First-principles data

| Formula | Symmetry | Case | experiment | Theory | Remark | Result |
|---|---|---|---|---|---|---|
| Pb₂Pm₂O₇ | Fd3̄m | - | - | r2SCAN | - | shortest Pb–O distance 2.17 Å; shortest Pm–O distance 2.35 Å |
| LaScMn₂Si₂C | Cm | - | - | r2SCAN | - | spontaneous magnetization 0.004 T; Fermi-level spin polarization 8 % |
| AgMnV₂O₇ | C2 | - | - | r²SCAN+U | - | Ag-projected ⟨ωph⟩ 82 cm⁻¹; Mn-projected ⟨ωph⟩ 250 cm⁻¹; V-projected ⟨ωph⟩ 399 cm⁻¹; O-projected ⟨ωph⟩ 415 cm⁻¹ |
| Ta₃GaC₂ | P6₃/mmc | - | - | r2SCAN | - | shear modulus 160 GPa; tensile modulus 394 GPa; Poisson ratio (ν) 0.23; calculated density 13.4 g/cm3; bulk modulus of elasticity 243 GPa; A^U 0.07 |
| Hf3CSe3 | P21/m | - | - | r2SCAN | - | Fermi-level DOS projected onto Hf 5d orbitals (per eV per Hf atom) 0.37; Fermi-level DOS projected onto C 2p orbitals (per eV per C atom) 0.037; Fermi-level DOS projected onto Se 4p orbitals (per eV per Se atom) 0.074 |
| C18H28N4O8 | P-1 | - | - | r²SCAN+rVV10 | - | elastic tensor component C24 5.1 GPa; elastic tensor component C25 -4.4 GPa; elastic tensor component C26 -2.9 GPa; elastic tensor component C34 4.5 GPa; elastic tensor component C35 1.7 GPa; elastic tensor component C36 -3.4 GPa |
| Ag₂ZnSiTe₄ | I4̄2m | temperature: 600, bands: hse06, carriers: holes, doping: 19 | - | derived from AMSET without the carriers' screening of phonons (r²SCAN's bands fitted to HSE06's, with spin-orbit coupling), and from the phonons' Boltzmann equation (r²SCAN) | - | peak p-type ZT at 600 K with the lattice thermal conductivity scaled from 300 K 0.67 |
| C₁₂H₂₈N₁₂O₂ | P1̄ | - | - | r²SCAN+rVV10 | - | oxygen electric field gradient (Vzz) -16.2 ×10²¹ V/m²; ηQ(O) 0.98; abs(CQ) for O 10.0 MHz; max. NQR freq. (O) 2.65 MHz |
| Cu₃Sn | P6₃/mmc | +1% biaxial strain in the (0001) plane | unstrained Cu3Sn (phase not stated): band gap = 0 eV (a metal, no gap) | HSE06 | - | calculated band gap Eg 0.00 eV |
| Cu₂CdGeTe₃Se | Cm | - | - | HSE06 | - | calculated band gap Eg 0.73 eV |
| TaFeB (112̄1) surface | P6̄2m | terminated by 2 B over 2 Ta and, on the other side, terminated by FeB over Ta | - | r2SCAN | - | mean surface excess energy per unit area 3.28 J m-2; mean surface stress (fxx + fyy)/2 (tension positive) 2.7 N/m |
| Ba₂PbF₆ (100) surface | Immm | 8.6 Å film | - | HSE06 | - | calculated band gap Eg 6.23 eV |
| Pb₂CdSnSe₄ (112̄0) surface | R3m | 6.3 Å film | - | PBEsol | - | surface formation energy 0.47 J m-2 |
| TlCuPdCl₅ | C2/c | - | - | r²SCAN+U+rVV10 | - | DOS at EF 0.18 per eV per atom |
| Hf₄CuSi | P4/mcc | - | - | r2SCAN | - | unscreened plasma frequency 2.90 eV; root-mean-square Fermi velocity 2.38 ×10⁵ m/s; ρλ 15.7 ×10⁻¹⁶ Ω m²; lowest free-carrier plasma energy 2.45 eV; largest principal plasma frequency 3.63 eV; ρλ along the most favorable axis 10.8 ×10⁻¹⁶ Ω m² |
| MgGa₂SnAs₄ | I4̄2m | - | - | r²SCAN+rVV10 | - | degree of elongation of the equilibrium particle shape 1; ECS flatness 1.011; relative area of the most exposed facet family in the Wulff construction 42 %; surface energy weighted by Wulff facet area fractions 0.81 J m-2; E_f of a 5 nm nanoparticle -0.238 eV/atom; sphericity of the Wulff shape 0.94 |
| ZrV₂S₅ | C2/m | - | - | r²SCAN+rVV10 | - | magnetic moment per atom 0.00 μ_B/atom |
| CdSiF₆ | R3̄ | +2% biaxial strain in the (10-10) plane | - | SevenNet-0 (machine-learned potential) | - | lowest zone-center optical phonon frequency (negative if imaginary) 88.94 cm⁻¹ |
| BaMg2FeH8 | P-3m1 | electrons | - | HSE06 + spin-orbit coupling | - | S (300 K, doping 1e+18 cm⁻³) -562 μV K⁻¹; S (300 K, doping 1e+19 cm⁻³) -365 μV K⁻¹; S (300 K, doping 1e+20 cm⁻³) -178 μV K⁻¹; S (300 K, doping 1e+21 cm⁻³) -52 μV K⁻¹ |
| K₂TiGeS₅ | Cmc2₁ | - | - | HSE06 | - | calculated band gap Eg 2.00 eV |
| monolayer SnSe₂ supported on CoSi₂(111) | - | - | - | r²SCAN+rVV10 with HSE06 band edges | this method failed a lab check: a barrier's change between two contacts, against spectra | n-SBH 0.00672 eV; p-SBH 1.43 eV |
| AgScS2 | R-3m | (10-14) surface | - | r2SCAN | - | surface formation energy 0.33 J m-2 |
| LuGaB₂O₆ | R3̄ | - | - | TM | - | volume per atom 10.0 Å³/atom |
| MoCr₂Ir₅ | Fmm2 | - | - | r²SCAN + spin-orbit coupling | - | orbital contribution to the Cr magnetic moment with spins oriented along the c axis 0.063 Bohr magnetons |
| Ca₆In₅Sn | Cmmm | - | - | r2SCAN | - | CIELAB lightness L* 82; CIELAB red-green coordinate a* 6; CIELAB b* 5; C* (CIELAB color) 8 |
| MnRhIrO₆ | P3̄1c | - | - | r²SCAN+U | - | calculated insulating-spin bandgap 2.37 eV |
| Co₂InSnO₆ | R3 | at 600 K | - | r²SCAN+U | - | 50% quantile of the κL-weighted phonon frequency distribution 64 cm⁻¹; 90% quantile of the κL-weighted phonon frequency distribution 136 cm⁻¹ |
| LuAu₂ | I4/mmm | - | - | r2SCAN | - | √⟨u_c²⟩ of Lu at 298 K 0.075 Å; rms thermal displacement of Lu atoms normal to the c axis at 298 K 0.076 Å; √⟨u_c²⟩ of Au at 298 K 0.078 Å; rms thermal displacement of Au atoms normal to the c axis at 298 K 0.096 Å |
| SrNi₂P₄ | Fddd | - | - | r2SCAN | - | CIELAB lightness L* 70; CIELAB red-green coordinate a* -1; CIELAB b* 0.00; C* (CIELAB color) 1 |
| Zr₂V₆Sb₉ | P4/nmm | - | - | r2SCAN | - | Fermi-level DOS projected onto Zr 4d orbitals (per eV per Zr atom) 0.71; Fermi-level DOS projected onto V 3d orbitals (per eV per V atom) 0.84; Fermi-level DOS projected onto Sb 5s orbitals (per eV per Sb atom) 0.019; Fermi-level DOS projected onto Sb 5p orbitals (per eV per Sb atom) 0.23 |
| CaSnO₃ | R3̄ | - | band gap = 4.4 eV (powder, optical absorption) | CAM-B3LYP | - | calculated band gap Eg 7.97 eV |
| ZnGaPS | R3m | - | - | r2SCAN | without LO-TO splitting | ω_max(Γ) 375 cm⁻¹ |